First-principles data

We ran GGA-PBEsol on Al3NP2 [No. 156] and found that its volume per atom is 16.8 Å3/atom.

When Cs4BiCl [No. 88] is calculated with GGA-PBE, the volume per atom is 62.7 Å3/atom.

We ran PET-MAD-S 1.6 (machine-learned potential) on BeZnS2 [No. 160] (uniaxial strain ε = +1% along [0001]) and found that its volume per atom is 17.1 Å3/atom.

We ran r2SCAN+U on CrO(OH) [Pmn21] and found that its volume per atom is 7.8 Å3/atom. Experimentally, CrO(OH) (Pmn21) has a volume of 7.82 Å³/atom (diffraction).

When Ba2Ca3Si7 [No. 189] is calculated with r²SCAN, the volume per atom is 24.7 Å3/atom.

When ScTiRu2 [P4/mmm] is calculated with GGA-PBE, the volume per atom is 15.5 Å3/atom.

We ran r²SCAN on Ti3B2C2 [R-3m] and found that its volume per atom is 9.5 Å3/atom.

When half-Heusler ScNiSb [No. 216] (uniaxial strain ε = +2.4% along [001]) is calculated with GGA-PBEsol, the volume per atom is 18.6 Å3/atom.

When PrCuOSe [No. 129] is calculated with GGA-PBE, the volume per atom is 18.2 Å3/atom.

When PbNi3O6 [Cmcm] is calculated with r2SCAN+rVV10, the volume per atom is 12.1 Å3/atom.

We ran r2SCAN+rVV10 on ZnSb2O4 [No. 135] and found that its volume per atom is 15.2 Å3/atom. As measured, it has a volume of 15.28 Å³/atom (diffraction).

We ran r²SCAN on HfZrAu [I4mm] and found that its volume per atom is 20.7 Å3/atom.

When LiCuCoF6 [Cmmm] is calculated with r2SCAN+U, the volume per atom is 11.1 Å3/atom.

When Cs2HfF6 [No. 164] is calculated with rev-vdW-DF2, the volume per atom is 19.5 Å3/atom. As measured, it has a volume of 19.65 Å³/atom (diffraction).

When AgBiS2 [R-3m] is calculated with PET-OMAD-S (machine-learned potential), the volume per atom is 21.2 Å3/atom. In the lab, AgBiS2 (P-3m1) shows a volume of 22.79 Å³/atom (diffraction).

When vacancy-ordered double perovskite Cs2TeI6 ((001)-plane biaxial strain: +2.4%) is calculated with GGA-PBEsol, the volume per atom is 44.3 Å3/atom.